## nickel palladium arsenide NiPd<sub>5</sub>As (#123)
r²SCAN results
highest spin moment in any atom-centred sphere: 1.37 μ_B

## Eu<sub>2</sub>Ge<sub>2</sub>Se<sub>5</sub> (#14)
r²SCAN+rVV10 results
highest spin moment in any atom-centred sphere: 6.85 μ_B
splitting between spin-up and spin-down bands averaged over the top 1 eV of filled states: 0.001 eV
splitting between spin-up and spin-down bands averaged over the bottom 1 eV of empty states: 0.010 eV
total energy of the lowest non-AM ordering minus that of the lowest AM ordering: 0.6 meV per magnetic atom
experimental value: ordered moment = 7 μB (for Eu, 2.2 K, saturation magnetisation at 5.5 T)